Simulation summary

## Cr5O12 (space group Pbcn)
r²SCAN+U and HSE06 results
high-frequency dielectric constant ε$_∞$: 4.71
vibrational part of the static dielectric constant: 3.74
refractive index (RI): 2.17
birefringence Δn: 0.027
sub-gap reflectivity R: 0.136
α$_e$: 26.7 Å³ per formula unit

## La₃ZnAlS₇ (space group P6₃)
HSE06 results
high-frequency dielectric constant ε$_∞$: 5.84
refractive index (RI): 2.42
birefringence Δn: 0.079
sub-gap reflectivity R: 0.172
α$_e$: 41.2 Å³ per formula unit

## Sr$_2$MnO$_3$F (space group P4/nmm, #129)
HSE06 results
high-frequency dielectric constant ε$_∞$: 3.65
refractive index (RI): 1.91
birefringence Δn: 0.170
sub-gap reflectivity R: 0.098
α$_e$: 10.8 Å³ per formula unit

## Li7TaO6 (space group R3)
r2SCAN results
high-frequency dielectric constant ε$_∞$: 3.24
vibrational part of the static dielectric constant: 9.05
refractive index (RI): 1.80
birefringence Δn: 0.039
sub-gap reflectivity R: 0.081
α$_e$: 13.1 Å³ per formula unit

## CuGaGeS$_4$ (space group I$\bar{4}$, #82)
r2SCAN results
high-frequency dielectric constant ε$_∞$: 7.03
vibrational part of the static dielectric constant: 2.52
refractive index (RI): 2.65
birefringence Δn: 0.057
sub-gap reflectivity R: 0.205
α$_e$: 22.5 Å³ per formula unit

## Mg2ZnN2 (space group I4/mmm)
HSE06 results
high-frequency dielectric constant ε$_∞$: 5.67
refractive index (RI): 2.38
birefringence Δn: 0.292
sub-gap reflectivity R: 0.167
α$_e$: 8.63 Å³ per formula unit

## rhombohedral tricalcium silicate
r2SCAN results
high-frequency dielectric constant ε$_∞$: 3.09
vibrational part of the static dielectric constant: 10.1
refractive index (RI): 1.76
birefringence Δn: 0.017
sub-gap reflectivity R: 0.075
α$_e$: 11.8 Å³ per formula unit
expt.: refractive index = 1.722 (hexagonal, at 589 nm, in the basal plane), size of the birefringence = 0.006 (hatrurite, at 589 nm, approximate value, natural mineral)

## Rb$_4$MnBr$_6$ (space group R$\bar{3}$c, #167)
r²SCAN+U+rVV10 and HSE06 results
high-frequency dielectric constant ε$_∞$: 2.76
vibrational part of the static dielectric constant: 3.00
refractive index (RI): 1.66
birefringence Δn: 0.002
sub-gap reflectivity R: 0.062
α$_e$: 34.0 Å³ per formula unit

## InAlP2 (space group I-42d)
r2SCAN results
high-frequency dielectric constant ε$_∞$: 8.36
vibrational part of the static dielectric constant: 2.64
refractive index (RI): 2.89
birefringence Δn: 0.037
sub-gap reflectivity R: 0.236
α$_e$: 15.6 Å³ per formula unit
expt.: InAlP2 (alloy, F-43m): refractive index = 2.9251 (film, at 1735.21 nm, spectroscopic ellipsometry at 1.735 µm)

## Ag$_2$GaAlTe$_4$ (space group I$\bar{4}$, #82)
r²SCAN and r²SCAN+rVV10 results
high-frequency dielectric constant ε$_∞$: 8.68
vibrational part of the static dielectric constant: 1.97
refractive index (RI): 2.95
birefringence Δn: 0.005
sub-gap reflectivity R: 0.243
α$_e$: 41.5 Å³ per formula unit

## Sr$_2$CaV$_2$O$_8$ (space group R$\bar{3}$m, #166)
HSE06 results
high-frequency dielectric constant ε$_∞$: 3.49
refractive index (RI): 1.87
birefringence Δn: 0.018
sub-gap reflectivity R: 0.092
α$_e$: 19.3 Å³ per formula unit

## PdAu$_2$F$_8$ (space group P2$_1$/c, #14)
r²SCAN and HSE06 results
high-frequency dielectric constant ε$_∞$: 3.01
vibrational part of the static dielectric constant: 1.34
refractive index (RI): 1.73
birefringence Δn: 0.298
sub-gap reflectivity R: 0.072
α$_e$: 15.1 Å³ per formula unit